[HSE06] BSi2As (I-42d), +1% biaxial strain in the (100) plane, other dimensions held: lowest Γ-point phonon frequency excluding acoustic modes (imaginary reported as negative) = 158.4 cm-1
[PET-OMAD-S (machine-learned potential)] SnCd5S2Te4 (No. 8), lattice parameters set to SnGe5S2Te4 values: lowest Γ-point phonon frequency excluding acoustic modes (imaginary reported as negative) = 23.18 cm-1
[SevenNet-l3i5 (machine-learned potential)] SrHfAu2 (No. 123): lowest Γ-point phonon frequency excluding acoustic modes (imaginary reported as negative) = 47.68 cm-1
[PET-OMat-S (machine-learned potential)] RbNbS3 (No. 36): lowest Γ-point phonon frequency excluding acoustic modes (imaginary reported as negative) = -40.09 cm-1
[GGA-PBEsol] BaCaNi (No. 11), +2% strain along [100], no Poisson relaxation: lowest Γ-point phonon frequency excluding acoustic modes (imaginary reported as negative) = 49.64 cm-1
[r2SCAN+D3(BJ)] ScSb3Se4Te2 (Pm): lowest Γ-point phonon frequency excluding acoustic modes (imaginary reported as negative) = 48.21 cm-1
[GGA-PBEsol] ScIn2N3 (No. 164), biaxially strained by -0.5% in the (0001) plane: lowest Γ-point phonon frequency excluding acoustic modes (imaginary reported as negative) = 108.0 cm-1, average lattice thermal conductivity at 300 K = 11.44 W/(m K), κ_lat ⊥ c at 300 K = 11.96 W/(m K), κph ∥ c at 300 K = 10.39 W/(m K), isotropic average of the lattice thermal conductivity tensor at 300 K in the absence of isotopic disorder = 11.45 W/(m K)
[PET-OMat-S (machine-learned potential)] NbCr8 (I4/mmm): lowest Γ-point phonon frequency excluding acoustic modes (imaginary reported as negative) = 150.9 cm-1
[MACE-MPA-0 (machine-learned potential)] Nb4AlSiC2 (P-6m2): lowest Γ-point phonon frequency excluding acoustic modes (imaginary reported as negative) = 82.09 cm-1
[r²SCAN] ordered Mg0.2Zn0.8Se (No. 119), biaxially strained by -3% in the (001) plane: lowest Γ-point phonon frequency excluding acoustic modes (imaginary reported as negative) = 46.31 cm-1, one-third of the trace of the high-frequency dielectric tensor = 5.905, orientationally averaged refractive index in the long-wavelength limit = 2.430, birefringence (ne − no) = 0.018
[GGA-PBEsol] W2B (No. 140), biaxially strained by -1.5% in the (110) plane: lowest Γ-point phonon frequency excluding acoustic modes (imaginary reported as negative) = -67.35 cm-1
[GGA-PBEsol] La2S2Te (Immm): lowest Γ-point phonon frequency excluding acoustic modes (imaginary reported as negative) = 27.21 cm-1
[GGA-PBEsol] RuRh3Pt4 (P4/mmm): lowest Γ-point phonon frequency excluding acoustic modes (imaginary reported as negative) = 90.55 cm-1
[GGA-PBEsol] ordered AlP0.4As0.4Sb0.2 (No. 44), under 2 GPa pressure: lowest Γ-point phonon frequency excluding acoustic modes (imaginary reported as negative) = 54.62 cm-1, average lattice thermal conductivity at 300 K = 22.36 W/(m K), isotropic average of the lattice thermal conductivity tensor at 300 K in the absence of isotopic disorder = 22.49 W/(m K)
[GGA-PBEsol] WNi2Au (No. 123): lowest Γ-point phonon frequency excluding acoustic modes (imaginary reported as negative) = 80.79 cm-1, basal-plane resistivity due to electron-phonon scattering at 300 K = 8.275 μΩ·cm, e-ph resistivity at 300 K (I ∥ c) = 9.483 μΩ·cm, electron-phonon coupling constant λ = 0.259, electron mean free path at 300 K = 11.89 nm
[LDA] ScZr3O (No. 221): lowest Γ-point phonon frequency excluding acoustic modes (imaginary reported as negative) = 164.4 cm-1
[MACE-MPA-0 (machine-learned potential)] Ni2Ag2SnSb (No. 99), lattice parameters set to Ag2Au2SnSb values: lowest Γ-point phonon frequency excluding acoustic modes (imaginary reported as negative) = -55.33 cm-1
[GGA-PBEsol] CaYAg2Ge2 (No. 164): lowest Γ-point phonon frequency excluding acoustic modes (imaginary reported as negative) = -49.45 cm-1
[GGA-PBEsol] CdAl3N (No. 221): lowest Γ-point phonon frequency excluding acoustic modes (imaginary reported as negative) = 114.8 cm-1
[r²SCAN] anticotunnite Li2O, biaxially strained by +2.4% in the (001) plane: lowest Γ-point phonon frequency excluding acoustic modes (imaginary reported as negative) = 152.8 cm-1, one-third of the trace of the high-frequency dielectric tensor = 2.876, orientationally averaged refractive index in the long-wavelength limit = 1.696; vs lab value: unstrained Li2O (Fm-3m): electronic permittivity 2.68 (infrared reflectivity); unstrained Li2O (antifluorite (C1), Fm-3m): refractive index 1.644 (at 589 nm)
[PET-OMat-S (machine-learned potential)] Y2Ni2Ga (Immm): lowest Γ-point phonon frequency excluding acoustic modes (imaginary reported as negative) = 117.6 cm-1
[PET-OMat-S (machine-learned potential)] Co3Ga2B2 (No. 65), lattice parameters set to Co3Al2B2 values: lowest Γ-point phonon frequency excluding acoustic modes (imaginary reported as negative) = 81.11 cm-1
[r²SCAN] YNiAs (P63mc), on the lattice of YPdAs: lowest Γ-point phonon frequency excluding acoustic modes (imaginary reported as negative) = 40.76 cm-1
[PET-OMAD-S (machine-learned potential)] In2Al6N5As3 (No. 156): lowest Γ-point phonon frequency excluding acoustic modes (imaginary reported as negative) = 18.01 cm-1